First-principles data

Compound  Symmetry  Case  expt.  Theory  Remark  Result
zinc manganite  Cm  -  ZnMn2O4 (spinel, I41/amd): band gap = 1.7 eV (p-type)  hybrid DFT (HSE06)  -  computed minimum direct energy gap 2.23 eV
TiTa3N4  Pm-3m  -  -  DFT (r2SCAN)  -  lightness (L*) 96; a* value -1; b* 3; C* (CIELAB color) 3
SrY2S3  Immm  -  -  HSEsol  doubtful: it includes the strain energy of another functional's geometry  energy per atom referenced to form 1 in space group P-3m1 34.81 meV atom⁻¹
LuPt2Al2  P4/nmm  -  -  MS-B86bl  -  computed bandgap 0.00 eV
NaBaP3O9·3H2O  P-1  -  -  DFT (r2SCAN)  -  elastic stiffness C45 1.8 GPa; elastic stiffness C46 -1.8 GPa; elastic stiffness C56 1.0 GPa
Sr2CuNiCoFeN4  P1  -  -  DFT (r2SCAN)  -  heat of formation -0.21 eV atom⁻¹
C18H14FNO4  P21  -  -  r²SCAN+rVV10  -  effective mass of electrons along the crystallographic b axis 3.4 m_0; electron effective mass along [100] 3.5 m_0
corundum (alumina)  -  -  band gap = 8.8 eV  hybrid DFT (HSE06)  -  computed bandgap 8.10 eV
Cr3CN2  P-6m2  -  -  DFT (r2SCAN)  -  calculated density 6.76 g/cm^3; cohesive energy per atom 4.96 eV atom⁻¹; DOS(E_F) 0.356 per eV per atom
CsRb2Sn2F7  C2/m  -  -  DFT (r2SCAN)  -  b-axis hole mass m_h,b 1.2 m_0; hole effective mass at 2° from the a axis 1.2 m_0; hole eff. mass (2° from ab-plane normal) 3.1 m_0
Ti4FePd3  P4/mmm  -  -  DFT (r2SCAN)  -  a 2.863 Å; c lattice constant 14.41 Å; calculated density 7.966 g/cm^3; avg. NN distance r_NN 2.673 Å
rutile SnO2  P42/mnm  Al on Sn's site next to Al on Sn's site  -  PBE0  -  charge-state transition level (+1/0) referenced to the VBM 0.75 eV; charge-state transition level (0/-1) referenced to the VBM 1.04 eV; charge-state transition level (-1/-2) referenced to the VBM 1.95 eV
sodium ditellurite  C2/c  N-for-O substitution, 8f (0.15, 0.5, 0.25)  -  r²SCAN with HSE06 band edges  further charges may be stable  unpaired electron number in the q = +3 state 2; unpaired electron number in the q = -1 state 0.00
ScIrF6  R-3  free carriers (electrons)  -  HSE06 with spin–orbit coupling  -  peak τ-scaled power factor σS²/τ at 300 K 38 ×10¹⁰ W/(m K² s); peak τ-scaled power factor σS²/τ at 600 K 66 ×10¹⁰ W/(m K² s); peak τ-scaled power factor σS²/τ at 900 K 81 ×10¹⁰ W/(m K² s)
SmHP4O12  P-1  -  -  DFT (r2SCAN)  -  elastic stiffness C45 -7.8 GPa; elastic stiffness C46 -0.1 GPa; elastic stiffness C56 -6.9 GPa
FeIr5  P4/mmm  -  -  DFT (r2SCAN)  -  DOS at E_F with SOC 0.83 per eV per atom; atomization energy per atom with SOC 6.14 eV atom⁻¹
RbLaSiSe4  P21  -  -  hybrid DFT (HSE06)  -  computed bandgap 3.05 eV
CaLa2Si2  P4/mbm  -  -  DFT (r2SCAN)  -  volume per atom 27.7 Å3/atom
Ba3BiSn2O9  P-3m1  -  -  DFT (r2SCAN)  -  volume per atom 15.0 Å3/atom
YCuW2O8  P2/c  -  -  DFT (r2SCAN)  -  vibrational frequency with the highest IR intensity 760 1/cm; absolute infrared intensity of the most intense band 2581 km/mol; total infrared absorption intensity 11349 km/mol; highest infrared-active longitudinal optical mode frequency 889 1/cm
Hf4MnPd3  P4/mmm  -  -  DFT (r2SCAN)  -  elastic stiffness C11 217 GPa; elastic stiffness C12 127 GPa; elastic stiffness C13 145 GPa; elastic stiffness C33 220 GPa; elastic stiffness C44 48.1 GPa; elastic stiffness C66 48.1 GPa
TaRh2Ni  P4/mmm  -  -  DFT (LDA)  -  heat of formation -0.54 eV atom⁻¹
Cr2Ti4O11  P-1  -  -  r²SCAN+U  -  G 110 GPa; tensile modulus 279 GPa; transverse contraction ratio 0.27; calculated density 4.46 g/cm^3; K 198 GPa; universal elastic anisotropy index 0.52
Fe3Pd5  Cmmm  (221) surface  -  RPBE  -  adsorption energy of atomic hydrogen at the GGA-RPBE level -0.26 eV; adsorption energy of atomic sulfur at the GGA-RPBE level -1.532 eV; hydrogen adsorption energy minus sulfur adsorption energy calculated with the RPBE functional 1.27 eV